DFT results

Task: estimate the HSE06 result for ordered Ta0.5Nb1.5Au3 (Amm2, no. 38).
Answer: E_f -0.09 eV/atom

Q: What does r2SCAN+rVV10 give for PuS2Br2 (C2/m)?
A: The E_f is -1.38 eV/atom.

Task: estimate the PBEsol result for AlB3PAs3 (Pm, no. 6).
Answer: E_f 0.02 eV/atom

Task: estimate the r²SCAN result for Fe3TlGe2 (P6/mmm, no. 191) (remark: not the ground state; doubtful).
Answer: E_f 0.12 eV/atom

Q: What does r²SCAN give for Ti2NiPd2 (Cm) (remark: doubtful: it relaxed to a cell whose proportions differ from the given one's by over 8%)?
A: The E_f is -0.49 eV/atom.

Q: What does r²SCAN give for MnCo7Ga3Al3 (R3, no. 146)?
A: The E_f is -0.33 eV/atom.

Experiment gives AgGaS2 (I-42d) a formation enthalpy of -302.8 kJ/mol (298 K, EMF).
Task: estimate the PBE result for chalcopyrite silver thiogallate.
Answer: E_f -0.51 eV/atom

Task: estimate the r²SCAN result for BiTiRuO6 (P312, no. 149).
Answer: E_f -1.91 eV/atom

Measurements on Bi2WO6 (Pca21) find a formation enthalpy of -1441 kJ/mol (oxide-melt solution calorimetry).
Task: estimate the HSE06 result for BWO (Bi2WO6) (Aea2, no. 41).
Answer: E_f -1.65 eV/atom

Q: What does r²SCAN give for Mn2AlC (P63/mmc)?
A: The E_f is -0.20 eV/atom.

Task: estimate the r2SCAN+rVV10 result for La6BiP2Se3 (C2/m, no. 12).
Answer: E_f -1.98 eV/atom

Q: What does LAK give for Hf3MoC4 (Pmmm, no. 47) (remark: doubtful: it includes the strain energy of another functional's geometry)?
A: The E_f is -0.77 eV/atom.

Q: What does PBEsol give for ScGe2Te2 (R-3m, no. 166)?
A: The E_f is -0.57 eV/atom.

Q: What does r²SCAN give for CsNa2TaO4 (I-42m)?
A: The E_f is -2.43 eV/atom.

Q: What does PET-OMat-S (machine-learned potential) give for CaCuAs (P63/mmc)?
A: The E_f is -0.81 eV/atom.

Q: What does r2SCAN+U give for Ba3NiRu2O9 (P63/mmc)?
A: The E_f is -2.17 eV/atom.